formula, symmetry, system, functional, remark, result, observed
CsCl-type PuRu, Pm-3m, -, r2SCAN, -, NN Pu–Ru separation 2.94 Å, -
tantalum pentoxide, C2/m, uniaxial [001] strain of +1.6%, GW (G0W0@HSE06), -, calculated electronic band gap 5.60 eV, "unstrained Ta2O5 (Amm2): band gap = 4.0 eV (powder, diffuse reflectance)"
intermetallic Ba2SrSc, Pmmm, -, LDA, without LO-TO splitting, maximum zone-center phonon frequency (no LO-TO splitting) 128 1/cm, -
silver gold sulfide AgAu3S2, R-3m, holes, HSE06 + spin-orbit coupling, -, thermoelectric power at 600 K and a carrier density of 1e+18 cm⁻³ 636 uV/K; thermoelectric power at 600 K and a carrier density of 1e+19 cm⁻³ 441 uV/K; thermoelectric power at 600 K and a carrier density of 1e+20 cm⁻³ 271 uV/K; thermoelectric power at 600 K and a carrier density of 1e+21 cm⁻³ 150 uV/K, -
intermetallic Ti3MoRh2, P4/mmm, -, r2SCAN, -, ΔE_f -0.65 eV atom⁻¹, -
intermetallic Y6MnBi2, P-62m, -, r2SCAN, -, mean atomic volume 29.3 Å³ per atom, -
Nb2O2IBr3, P1, uniaxial [010] strain of +3%, optB88-vdW, -, total energy per atom referenced to zero strain 6.057 meV/atom; uniaxial stress σ (positive in tension) 2.674 GPa, -
Ca2Ir2Si, C2/c, -, r2SCAN + spin-orbit coupling, "The undoped crystal's own electrons and holes change the coefficient by 10 μV/K or more up to 10²¹ per cm³ at 300 K, up to 10²¹ at 600 K and up to 10²¹ at 900 K, and the second set's often at heavier doping and lower temperature too. Those values, of which some even have their sign reversed, hang on the overlap, and on giving electrons and holes the same relaxation time. HSE06 gives these bands no gap", "σ_3/τ (undoped, 300 K) 38 ×10¹⁸ per Ω m s; σ_3/τ (undoped, 600 K) 37 ×10¹⁸ per Ω m s; σ_3/τ (undoped, 900 K) 37 ×10¹⁸ per Ω m s", -